Calculations on Co2HfAl (Fm-3m) with DFT (r2SCAN) yield a largest atom-resolved magnetic moment of 1.17 Bohr magnetons, a J_s of 0.00 T, a magnitude of the spin polarisation of the Fermi-level density of states of 0.00 % and an energy by which FM order is favored over the best competing order of -37 meV per magnetic atom. In the lab, it shows a saturation moment per atom of 0.205 μB.
With DFT (r2SCAN), we obtain for TaNbMo3 (C2/m) a DOS at the Fermi level of 0.50 per eV per atom.
Calculations on the (11-1) surface of AgBi3S5 (C2/m) with r2SCAN+rVV10 yield a surface energy of 0.50 J/m².
Calculations on ScBiS₃ (Pnma) with r2SCAN+rVV10 yield a calculated minimum direct band gap of 1.79 eV.
With DFT (r2SCAN), we obtain for PbGa2O4 (Ama2) an electron density-of-states effective mass of 2.5 m0, a N_C (300 K) of 9.9e+19 cm⁻³, an energy difference between the first and second conduction bands of 1.02 eV, an effective hole mass of 2.6 m0, a hole DOS effective mass of 7.3 m0 and a VB effective density of states at 300 K of 4.9e+20 cm⁻³.
With DFT (r2SCAN), we obtain for SnIn₃Sc₄ (Pmma) a Sc spin moment magnitude (with SOC) of 0.46 Bohr magnetons and a total spin magnetic moment with spin-orbit coupling of 2.46 μB per formula unit.
With hybrid DFT (HSE06), we obtain for Al₂BeSiN₄ (I4̄2m) a calculated minimum direct band gap of 4.69 eV.
Calculations on InPS₄ (I4̄) with DFT (r2SCAN) yield an incompressibility of 22 GPa.
Calculations on Ba2GaSnP (P21/m) with HSE06 with spin–orbit coupling yield a S_undoped(300 K) with DOS scattering of 414 μV K⁻¹, a S_undoped(600 K) with DOS scattering of 226 μV K⁻¹ and a S_undoped(900 K) with DOS scattering of 161 μV K⁻¹.
Calculations on GaFe₂ (P6₃/mmc) with DFT (r2SCAN) yield a magnetic moment at the Ga site of -0.08 Bohr magnetons.
With DFT (r2SCAN), we obtain for Sc₈CO₃N₃ (R3̄m) a C11 of 338 GPa, a C12 of 91.5 GPa, a C13 of 82.5 GPa, a C33 of 353 GPa, a C44 of 114 GPa and a C14 of 14.0 GPa.
With r2SCAN+rVV10 with HSE06 band edges, we obtain for the S_F defect in Sn₃F₈ (P2₁/c) (site 4e at 0.31 0.04 0.14) a charge-state transition level (+3/+2) under the CBM of 4.21 eV, a charge-state transition level (+2/+1) referenced to the VBM of 0.91 eV, a charge-state transition level (+2/+1) under the CBM of 3.59 eV, a charge-state transition level (+1/0) referenced to the VBM of 1.62 eV and a charge-state transition level (+1/0) under the CBM of 2.88 eV.